First-principles data

We ran optB88-vdW on the Rb-In compound RbIn in Fd-3m and found that its atomic volume is 36.3 Å^3/atom.

We ran r2SCAN meta-GGA on NaTmF4 (sodium thulium fluoride) in P4/nbm and found that its atomic volume is 12.6 Å^3/atom.

We ran r2SCAN+rVV10 on tin monoxide in Pmn21 and found that its atomic volume is 19.0 Å^3/atom. In the lab, SnO (P4/nmm) shows a volume of 18.13 Å³/atom (296 K, diffraction).

We ran r2SCAN meta-GGA on Lu5Os7Ge6 in Amm2 and found that its atomic volume is 16.8 Å^3/atom.

We ran PET-OMAD-S (machine-learned potential) on W2Al3 in I4/mmm and found that its atomic volume is 15.3 Å^3/atom.

When YScCu2Ge2 (yttrium scandium copper germanide) in P-3m1 is calculated with r2SCAN meta-GGA, the atomic volume is 17.7 Å^3/atom.

When aluminum is calculated with DFT (PBEsol), the atomic volume is 16.2 Å^3/atom. In the lab, it shows a volume of 16.41 Å³/atom (diffraction).

We ran r2SCAN meta-GGA on KCsCl2F2 in P4/mmm (no spin) and found that its atomic volume is 25.9 Å^3/atom.

We ran DFT (PBE) on Sc4Hf3O12 (scandium hafnium oxide) in P-1 and found that its atomic volume is 11.9 Å^3/atom.

When MoCu5 in R-3c is calculated with MACE-MPA-0 (machine-learned potential), the atomic volume is 12.7 Å^3/atom.

When NiCu3Sb2 (nickel copper antimonide) in P-4m2 is calculated with r2SCAN meta-GGA, the atomic volume is 15.7 Å^3/atom.

When TaV2N3 (tantalum vanadium nitride) in P-6m2 is calculated with r2SCAN meta-GGA, the atomic volume is 9.3 Å^3/atom.

When Y3H4O2 in I4/mmm is calculated with DFT (PBE), the atomic volume is 12.9 Å^3/atom.

When α-zirconium in P63/mmc (at 2 GPa) is calculated with r2SCAN meta-GGA, the atomic volume is 23.0 Å^3/atom. When Zr (P63/mmc) at ambient pressure is measured, the volume is 23.28 Å³/atom (diffraction).

We ran r2SCAN meta-GGA on Cs2SbBr6 in R-3m and found that its atomic volume is 36.9 Å^3/atom.

When indium(I) iodide in Immm is calculated with r2SCAN+rVV10, the atomic volume is 40.4 Å^3/atom. As measured, InI (Cmcm) has a volume of 37.35 Å³/atom (diffraction).